DFT results

[DFT-r2SCAN] Pb(N₃)Br [Pnma]: zz component of the Pb electric-field-gradient tensor in its principal axis system = 7.27 ×10²¹ V/m², EFG asymmetry parameter η at the Pb site = 0.70, zz component of the Br electric-field-gradient tensor in its principal axis system = -10.3 ×10²¹ V/m², EFG asymmetry parameter η at the Br site = 0.08, magnitude of CQ(Br) = 76.5 MHz, max. NQR freq. (Br) = 38.3 MHz
[DFT-HSE06] BiZn₂VO₆ [P1̄]: calculated smallest direct gap = 4.07 eV, calculated band-gap energy (incl. SOC) = 3.99 eV, calculated minimum direct band gap with spin-orbit coupling = 4.01 eV [measured: band gap 2.4 eV (powder, diffuse reflectance)]
[r2SCAN+rVV10] Ge₁₅As₂₇Te₁₅Se₄₃ glass (remark: a learned potential made the glass): mass density = 4.573 g cm⁻³, Young's modulus (Y) = 17.470 GPa, mean coordination number = 2.567, mean bond length ⟨d⟩ = 2.465 angstrom, energy of formation from the elements = -0.064 eV atom⁻¹
[DFT-r2SCAN] Ti₄IrZn₃ [P4/mmm]: plasma frequency = 2.35 eV, root mean square (RMS) electron velocity on the Fermi surface = 2.34 ×10⁵ m/s, product of electrical resistivity ρ and carrier mean free path λ = 22.0 ×10⁻¹⁶ Ω m², minimum plasma frequency = 1.52 eV, largest principal value of ωp = 2.67 eV, resistivity scaling figure of merit ρλ for the best axis = 16.9 ×10⁻¹⁶ Ω m²
[r2SCAN+U+rVV10 shifted to the HSE06 gap] Rb3Mn2GeBr9 [P-3m1]: lowest photon energy with direct absorption coefficient α_dir ≥ 1 μm⁻¹ = 3.55 eV, calculated blueshift of the absorption onset from the bandgap = 0.52 eV, lowest photon energy with direct absorption coefficient α_dir ≥ 10 μm⁻¹ = 3.64 eV, linear absorption coefficient (direct transitions, 589 nm) = 0.00 per μm, η_max of an ideal 0.5 μm thick solar cell (direct transitions only) = 0.9 %
[MACE-MPA-0 (machine-learned potential)] Ac3O4Br [P4/mmm]: volume = 22.4 Å^3/atom
[r2SCAN+rVV10] HoSI [Pmmn], at 300 K: lattice thermal conductivity (κl) along [100] = 3.8 W/m-K, phonon thermal conductivity along b = 3.1 W/m-K, κph ∥ c = 0.46 W/m-K
[phonons at Γ and the response to a field (r2SCAN)] zinc orthosilicate-III: εs (AMSET input) = 6.5, effective polar optical phonon energy = 61 meV
[r2SCAN+rVV10] Fe₂Zn [I4/mmm]: spectral width of the hyperbolic region = 0.00 eV, C*ab = 2, L* colour parameter = 78, red–green coordinate a* = 1, CIELAB b* = 2, minimum principal-axis plasma energy ħω_p,min = 6.56 eV
[DFT-r2SCAN] Cu₉Zn₂Ga [P4/mmm]: heat of formation = -0.08 eV atom⁻¹
[DFT-r2SCAN] MgZr(BO₃)₂ [R3̄], at 300 K: κL along a in a single 100 nm grain = 7.0 W/m-K, κL ∥ b (within one 100 nm grain) = 7.0 W/m-K, κL ∥ c (within one 100 nm grain) = 4.7 W/m-K
[vdW-DF3-opt2] Ni₁₂AlP₃ [P4/mmm], +1.6% biaxial strain in the (100) plane: D(E) averaged from about 0.4 eV below to about 0.4 eV above EF = 0.761 states/eV per atom
[DFT-r2SCAN] ZnInON [Pca2₁] (remark: signs depend on the cell's orientation): piezoelectric strain tensor component d15 = 8.7 pC/N, piezoelectric strain tensor component d24 = 9.6 pC/N, piezoelectric strain tensor component d31 = 5.4 pC/N, piezoelectric strain tensor component d32 = 6.0 pC/N, piezoelectric strain tensor component d33 = -12.5 pC/N
[DFT-HSE06] SrMnO3 [Pm-3m]: calculated Eg = 1.91 eV [measured: SrMnO3 (4H hexagonal perovskite, P63/mmc): band gap 2.5 eV (film, UV-Vis transmission)]
[AM05] CsH₂I [Pmmn] (remark: doubtful: it includes the strain energy of another functional's geometry): heat of formation = -0.77 eV atom⁻¹
[r2SCAN+rVV10] KBaPS4 [Pnma]: 1D u_rms(K) at 298 K = 0.202 angstrom, 1D u_rms(Ba) at 298 K = 0.123 angstrom, 1D u_rms(P) at 298 K = 0.120 angstrom, 1D u_rms(S) at 298 K = 0.149 angstrom
[r2SCAN with HSE06 band edges] MgCd₂ZnO₄ [Imma], Al atom occupying a Zn lattice site (AlZn), in the growth that favours it most (remark: further charges may be stable): ΔEf(q = +1) with the Fermi energy at the VBM = -1.66 eV
[DFT-PBEsol] MnFe₂Ni [I4/mmm], +1% biaxial strain in the (001) plane (remark: doubtful; without LO-TO splitting): highest phonon wavenumber at q = 0 (without LO–TO splitting) = 269 cm⁻¹
[DFT-r2SCAN] Sc₃AlO₆ [R3̄]: misfit strain for the best simple match to 4H-SiC(0001) = 11.9 %
[r2SCAN+SOC] BaAu2SnS4 [C2221] (remark: The undoped crystal's own electrons and holes change the coefficient by 10 μV/K or more up to 10¹⁸ per cm³ at 900 K, and the second set's often at heavier doping and lower temperature too. Those values hang on the gap, and on giving electrons and holes the same relaxation time. r2SCAN usually makes a gap too narrow. HSE06 gives these bands a gap of 1.40 eV): intrinsic electrical conductivity in the a direction divided by the relaxation time at 600 K = 0.00029 ×10¹⁸ per Ω m s, intrinsic electrical conductivity in the a direction divided by the relaxation time at 900 K = 0.011 ×10¹⁸ per Ω m s, σb/τ (undoped, 600 K) = 0.00026 ×10¹⁸ per Ω m s, σb/τ (undoped, 900 K) = 0.0094 ×10¹⁸ per Ω m s, intrinsic c-axis conductivity per unit relaxation time (σc/τ) at T = 600 K = 0.00039 ×10¹⁸ per Ω m s, intrinsic c-axis conductivity per unit relaxation time (σc/τ) at T = 900 K = 0.014 ×10¹⁸ per Ω m s
[MS-B86bl] CdZn₅SSe₅ [P3m1], neutral Se monovacancy (VSe) (site 5 of 5), 36-atom cell: calculated widest gap in the density of states around EF = 1.477 eV, calculated energy of the lowest unoccupied state relative to the highest occupied state = 1.477 eV
[r2SCAN+rVV10] amorphous Si62Ca23B15 oxide (remark: a learned potential made the glass): specific heat capacity in the harmonic approximation at 100 K = 0.290 J/(g K), specific heat capacity in the harmonic approximation at 150 K = 0.441 J/(g K), specific heat capacity in the harmonic approximation at 200 K = 0.564 J/(g K), specific heat capacity in the harmonic approximation at 250 K = 0.665 J/(g K), specific heat capacity in the harmonic approximation at 300 K = 0.749 J/(g K), specific heat capacity in the harmonic approximation at 400 K = 0.876 J/(g K)
[DFT-r2SCAN] SnB4S7 [Pmn21]: elastic stiffness constant C44 = 42.0 GPa, elastic stiffness constant C55 = 51.0 GPa, elastic stiffness constant C66 = 59.1 GPa
[r2SCAN+rVV10] tantalum trisulphide [C2/m], at 300 K: median phonon MFP for thermal transport = 50 nm, median group speed of heat-conducting phonon modes = 2.2 km s⁻¹, median phonon scattering time for heat-carrying modes = 19 ps
[DFT-r2SCAN] NiAs-type cobalt monoselenide [P6₃/mmc]: highest phonon frequency ω_max = 231 cm⁻¹, arithmetic mean of the phonon frequencies = 151 cm⁻¹, Debye characteristic temperature from the first moment of the phonon spectrum = 289 K, largest gap in the phonon spectrum = 0 cm⁻¹, zero-point vibrational energy (ZPVE) = 28.0 meV atom⁻¹, mass-specific isochoric heat capacity at 298 K = 0.345 J/(g K)
[DFT-r2SCAN] Ti2Ta3W [P-1]: elastic shear modulus = 69.3 GPa, Young's modulus (Y) = 184 GPa, Poisson's coefficient ν = 0.33, ρ = 13.2 g cm⁻³, incompressibility K = 182 GPa, universal anisotropy = 0.09
[DFT-r2SCAN] Ti₂CrPt [P4/mmm]: Fermi-level DOS including spin-orbit effects = 0.55 per eV per atom, cohesion energy calculated with SO coupling = 5.01 eV atom⁻¹
[DFT-HSE06] rhombohedral ScCuO₂, +4.5% biaxial strain in the (0001) plane (remark: doubtful): harmonic average of the effective mass of holes over crystal directions = 3.156 m_e
[DFT-r2SCAN] Yb₂Co₃Ga₉ [Cmcm]: shortest Co–Ga distance = 2.46 angstrom, shortest Yb–Ga distance = 2.93 angstrom
[DFT-r2SCAN] LiPtRhO4 [Imma]: volume = 11.3 Å^3/atom
[r2SCAN+rVV10 with HSE06 band edges] C₁₆H₁₆O₅S [P1̄], F atom occupying an O lattice site (FO), site 2i at 0.1 0.23 0.45, in equilibrium with the phases into which the crystal would decompose (remark: further charges may be stable): ΔEf(q = +1) with the Fermi energy at the VBM = -0.05 eV, ΔEf(q = 0) with the Fermi energy at the VBM = 1.05 eV, ΔEf(q = -1) with the Fermi energy at the VBM = 5.58 eV
[DFT-r2SCAN] SrCa3IrO6 [C2]: 1D u_rms(Sr) at 298 K = 0.075 angstrom, 1D u_rms(Ca) at 298 K = 0.084 angstrom, 1D u_rms(Ir) at 298 K = 0.058 angstrom, 1D u_rms(O) at 298 K = 0.088 angstrom